Computed values

Formula; Symmetry; System; Theory; Remark; Result; expt.
rhombohedral CuAu₄Al₂; R3̄m, #166; -; DFT (r2SCAN); -; "wavelength (dip in reflectance) 510 nm; reflectance (dip in reflectance) 58 %"; -
orthorhombic BaAu; Pnma, #62; -; DFT-PBEsol; -; volume 31.9 Å³/atom; volume 32.83 Å³/atom (diffraction)
triclinic Mn₃₅Sb₂O₄₀; P1̄, #2; (001) surface, on: cation; r²SCAN+U; with the H2O split; "adsorption energy of H2O on a metal or metalloid ion -0.73 eV; adsorption energy of CO on a metal or metalloid ion less that of H2O 0.42 eV"; -
cubic ZnGa₂O₄(110) grown on orthorhombic Zn₂SnO₄(010) [spinel (110)]; -; -; r²SCAN+rVV10 with HSE06 band edges; -; "valence offset (film less substrate) -1.65 eV; conduction offset (film less substrate) -0.0516 eV"; -
MgSnAsP; I212121; O on P's site; r²SCAN+rVV10 with HSE06 band edges; -; "transition level above valence band (+1/0) 0.61 eV; transition level below conduction band (+1/0) 1.10 eV; transition level above valence band (0/-1) 0.93 eV; transition level below conduction band (0/-1) 0.78 eV"; -
anatase titania; -; vacancy-mediated N diffusion on the O sublattice, charge state +1; DFT (r2SCAN); "The lowest form's or the saddle's largest moves, in the smaller cell and then in HSE06, add up to over 0.8 Å, so HSE06's value is less sure; this method missed its lab check"; migration barrier (along [0 1 0]) 1.70 eV; -
orthorhombic YSc₃Sb₃Te; Immm, #71; Immm configuration, 42% heteroatomic pairs; DFT (r2SCAN); -; volume 26.6 Å³/atom; -
trigonal BaCu₂GeS₄; P3₁21, #152; N on the S site (N_{S}), 6c (0.09, 0.76, 0.5); r²SCAN with HSE06 band edges; -; "transition level above valence band (0/-1) 0.84 eV; transition level below conduction band (0/-1) 1.54 eV"; -